Calculated properties

MS-B86bl run on Mg2P2Pt5 (P4/mmm) finished: average DOS within approximately ±0.2 eV of the Fermi level = 0.211 states/eV per atom
DFT (r2SCAN) run on AgGaSc (C2/m) finished: average Sc Bader charge = 1.58 e, average Ag Bader charge = -0.99 e, average Ga Bader charge = -0.59 e
DFT (r2SCAN) run on CaO3Pt (P2_1/m) finished: average volume per atom = 12 Å³/atom; vs expt.: CaO3Pt (Cmcm): volume = 11.40 Å³/atom (diffraction)
DFT (r2SCAN) run on Ga5La4Sc (P4/mmm) (remark: metallic, and in good metals electrons carry most of the heat) finished: B/G ratio = 1.95, longitudinal sound velocity = 4.02 km/s, sound velocity vT (shear mode) = 2.22 km/s, mean sound speed = 2.47 km/s, Debye temperature = 252 K, κ_min = 0.55 W/m·K
DFT (r2SCAN) run on TmCo4Sn6 (I-42m) finished: bulk modulus K = 113 GPa
r²SCAN+rVV10 run on RbCdAuS2 (Pcca), at 300 K finished: cutoff frequency for 50% of the phonon heat transport = 25 1/cm, cutoff frequency for 90% of the phonon heat transport = 97 1/cm
DFT (r2SCAN) run on FeRh2Pt (P4/mmm) finished: Vzz at the Fe nucleus = -0.73 ×10²¹ V/m², electric field gradient asymmetry η at the iron nucleus = 0.00, Vzz at the Rh nucleus = 0.85 ×10²¹ V/m²
r²SCAN with HSE06's shift run on tin gallium aluminum zinc oxide glass (Sn0.5Ga0.21Al0.15Zn0.14O1.68) (remark: a learned potential made the glass) finished: optical constant n at 633 nm = 1.994
r²SCAN + spin-orbit coupling run on AgC6F5 (Cmcm), positive charge carriers (holes) finished: Seebeck coefficient S at T = 900 K and doping concentration 1e+18 cm⁻³ = 676 uV/K, Seebeck coefficient S at T = 900 K and doping concentration 1e+19 cm⁻³ = 478 uV/K, Seebeck coefficient S at T = 900 K and doping concentration 1e+20 cm⁻³ = 281 uV/K, Seebeck coefficient S at T = 900 K and doping concentration 1e+21 cm⁻³ = 92 uV/K
DFT (PBEsol) run on TiCoNi2 (P4/mmm) finished: elastic stiffness c12 = 178.8 GPa, elastic stiffness c13 = 162.9 GPa, elastic stiffness c33 = 324.4 GPa, elastic stiffness c44 = 149.7 GPa, largest atomic spin magnetic moment = 0.514 μ_B, Voigt-Reuss-Hill Poisson ratio ν_VRH = 0.278
hybrid DFT (HSE06) run on (110) AlCo2Zr surface (Fm-3m), 6.4-Å-thick slab (remark: doubtful: it includes the strain energy of another functional's geometry) finished: specific surface energy = 2.0 J/m2
r²SCAN+U run on O5W2 (P2/m) finished: W 5d electron count per atom (filled states) = 3.3, EF-referenced center of mass of the occupied W 5d partial DOS = -5.95 eV, O 2p electron count per atom (filled states) = 4.9, EF-referenced center of mass of the occupied O 2p partial DOS = -5.73 eV
DFT (LDA) run on C10H10O4Te2 (P-1) finished: calculated minimum direct band gap = 2.546 eV
DFT (r2SCAN) run on CoFe2Ge3Sc3 (Pnma) finished: magnetization M = 0.0 μB/atom
PBE0 run on β-Ga2O3 (C2/m), Li_Ga–S_O complex (remark: Li_Ga–S_O(+4) has rearranged away from the named sites; S_O(+4) may not be converged; the host may rearrange around S_O(+4)) finished: pair binding energy (energy cost of separating the pair) for (Li_Ga–S_O)[4+] formed from Li_Ga[0] + S_O[4+] = 6.43 eV
r²SCAN+rVV10 run on SrAuScTe3 (Pnma) finished: hole effective mass along b = 0.18 m₀, mh* (∥ c) = 0.81 m₀, effective hole mass parallel to a = 1.4 m₀
hybrid DFT (HSE06) run on Al3As3GaP (P3m1), Sb_P, 1 of 4 replaced finished: substitution energy = 1.1 eV
HSE06 + spin-orbit coupling run on LiInP2O7 (P21), holes (remark: The holes are so heavy that they may hop rather than move in bands, which the calculation assumes) finished: maximum PF/τ at 300 K = 7.3 ×10¹⁰ W/(m K² s), maximum PF/τ at 600 K = 5.8 ×10¹⁰ W/(m K² s), maximum PF/τ at 900 K = 5.6 ×10¹⁰ W/(m K² s)
EAM (force field) run on Fe5Ni6Cu (Cmmm) finished: bulk modulus K = 139 GPa
DFT (r2SCAN) run on InSbSc2 (I-4m2) finished: nearest-neighbour bond length d(Sc–In) = 2.98 Å, nearest-neighbour bond length d(Sc–Sb) = 2.98 Å
DFT (r2SCAN) run on PtZn2In (P63/mmc) finished: Pt-5d N(EF) per eV per Pt atom = 0.14, Zn-3d N(EF) per eV per Zn atom = 0.007, In-5s N(EF) per eV per In atom = 0.055, In-5p N(EF) per eV per In atom = 0.39
hybrid DFT (HSE06) run on AgCdCl6 (P-1) finished: calculated direct gap Eg^dir = 1.57 eV
DFT (r2SCAN) run on Eu2Ir2GeC (Immm) finished: calculated energy gap = 0.0 eV
r²SCAN + spin-orbit coupling run on BaCu2S4Sn (P3_121) (remark: The undoped crystal's own electrons and holes change the coefficient by 10 μV/K or more up to 10¹⁹ per cm³ at 900 K, and the second set's often at heavier doping and lower temperature too. Those values, of which some even have their sign reversed, hang on the gap, and on giving electrons and holes the same relaxation time. r2SCAN usually makes a gap too narrow. HSE06 gives these bands a gap of 1.60 eV) finished: σa/τ (undoped, 600 K) = 0.0032 ×10¹⁸ per Ω m s, σa/τ (undoped, 900 K) = 0.065 ×10¹⁸ per Ω m s, intrinsic σ/τ along c at 600 K = 0.0026 ×10¹⁸ per Ω m s, intrinsic σ/τ along c at 900 K = 0.054 ×10¹⁸ per Ω m s
DFT (r2SCAN) run on Cu2SSe2Zr (C2/m) finished: conduction-band effective mass = 0.78 m₀
vdW-DF-cx run on MgRh2Ta (I4/mmm) finished: average DOS within approximately ±0.2 eV of the Fermi level = 0.410 states/eV per atom, mean Fermi speed = 4.888 10⁵ m/s
r²SCAN+U run on NiSnO3 (R-3) finished: maximum magnetic moment on an individual atom = 1.71 μ_B, μ0M = 0.00 T, lowest energy among non-FM spin configurations, referenced to FM = -2 meV per magnetic atom
PBE0 run on HfSiO4 (I41/amd), F on O's site next to interstitial H finished: ε(2+/0) − Ev = 4.32 eV
HSE06+D3(BJ) run on C7H4NiO2S7 (C2/c), 1 GPa finished: calculated minimum direct band gap = 0.838 eV
r²SCAN+rVV10 run on C17H13FO4S (P-1) finished: nearest-neighbour bond length d(C–H) = 1.08 Å, nearest-neighbour bond length d(C–F) = 1.35 Å, nearest-neighbour bond length d(C–O) = 1.36 Å, smallest carbon–carbon separation d_min = 1.37 Å, nearest-neighbour bond length d(O–S) = 1.50 Å
DFT (LDA) run on PS3Tl (Immm), V_S[0] (2-fold site), 40-site supercell finished: calculated width of the largest electronic gap close to EF = 1.615 eV, calculated E_gap (HOMO-LUMO) = 1.615 eV
r²SCAN + spin-orbit coupling run on AsClK6O5 (F-43m) finished: VB spin splitting = 0.00 meV, spin-orbit-induced spin splitting in the conduction band = 0.00 meV